Compound & Space group & Case & Theory & Remark & Result & measured \\
\hline
Cu$_2$BeSiS$_4$ & I$\bar{4}$2m & Cr$_{Cu}$, optimal growth conditions for forming the defect & r2SCAN with HSE06 band edges & further charges may be stable & formation energy with Fermi level in mid gap 1.57 eV & - \\
BaSrAuP & F$\bar{4}$3m & - & r2SCAN and r2SCAN+rVV10 & - & electronic permittivity 15.6; ionic permittivity 16.8; refractive index 3.94; birefringence 0.000; reflectance below the gap 0.355; electronic polarisability 22.2 Å³ per formula unit & - \\
OsB (osmium monoboride) & I4$_1$md & - & r2SCAN & - & volume 10 Å³/atom & - \\
Cd$_2$P$_2$Se$_6$ (cadmium phosphorus triselenide) & R$\bar{3}$ & - & r2SCAN+rVV10 & without LO-TO splitting & highest zone-center phonon 461 cm-1 & - \\
La2RhZn5 & Cmcm & - & r2SCAN & - & resistivity times mean free path along worst axis 32.2 ×10⁻¹⁶ Ω m² & - \\
SnS & Pnma & - & HSE06+D3 & - & volume 23 Å³/atom & volume = 24.54 Å³/atom (diffraction) \\
FeB2O4 & C2/c & neutral O vacancy & r2SCAN & - & change of the net moment by a vacancy 0.00 μB & - \\
La$_3$IrPt$_2$Ga$_3$ & P$\bar{6}$2m & - & r2SCAN & - & unscreened plasma energy of free electrons 3.44 eV; least unscreened plasma energy over polarisations 3.10 eV; lowest plasmon 13.73 eV; sunlight absorbed by an opaque piece 44 %; daylight through a 10 nm film 30 %; width of hyperbolic range 0.00 eV & - \\
WRh$_2$Ir & Amm2 & - & r2SCAN & - & states at the Fermi level 0.71 per eV per atom & - \\
Sc$_5$CuAg$_4$ & P4/mmm & - & r2SCAN & metallic, and in good metals electrons carry most of the heat & bulk over shear modulus 2.49; longitudinal sound speed 4.73 km/s; transverse sound speed 2.42 km/s; mean sound speed 2.71 km/s; Debye temperature 301 K; minimum lattice thermal conductivity 0.74 W/(m K) & - \\
mullite-type PbAlO(BO$_3$) & - & - & rVV10, Reuss's bound, as under hydrostatic pressure & - & bulk modulus 77 GPa & - \\
YMgNi$_2$Ge$_2$ & P$\bar{3}$m1 & - & r2SCAN & - & field gradient Vzz (Y) -1.96 ×10²¹ V/m²; field gradient's asymmetry (Y) 0.00; field gradient Vzz (Mg) 0.68 ×10²¹ V/m²; field gradient's asymmetry (Mg) 0.00; quadrupole coupling size (Mg) 3.26 MHz; highest NQR line (Mg) 0.977 MHz & - \\
NiPu$_2$O$_8$ & C2/m & - & r2SCAN+U & - & largest spin moment within a sphere 1.64 μB & - \\
C4H14F2N2O10P2U2 & P-1 & - & r2SCAN+rVV10 & - & rms displacement at 298 K (N, a) 0.128 Å; rms displacement at 298 K (N, b) 0.149 Å; rms displacement at 298 K (N, c) 0.154 Å; rms displacement at 298 K (H, a) 0.206 Å; rms displacement at 298 K (H, b) 0.209 Å; rms displacement at 298 K (H, c) 0.199 Å & - \\
zinc-blende ZnPo & - & - & r2SCAN + SOC & The undoped crystal's own electrons and holes change the coefficient by 10 μV/K or more up to 10¹⁹ per cm³ at 300 K, up to 10¹⁹ at 600 K and up to 10²⁰ at 900 K, and the second set's often at heavier doping and lower temperature too. Those values, of which some even have their sign reversed, hang on the gap, and on giving electrons and holes the same relaxation time. r2SCAN can close a real gap. HSE06 gives these bands no gap & undoped Seebeck coefficient with scattering by density of states (300 K) -84 μV/K; undoped Seebeck coefficient with scattering by density of states (600 K) -75 μV/K; undoped Seebeck coefficient with scattering by density of states (900 K) -67 μV/K & - \\
amorphous SrSiTaO$_x$N$_y$ (Sr:Si:Ta = 58:37:5, O:N = 66:34) & - & - & r2SCAN & a learned potential made the glass & formation energy -2.462 eV/atom & - \\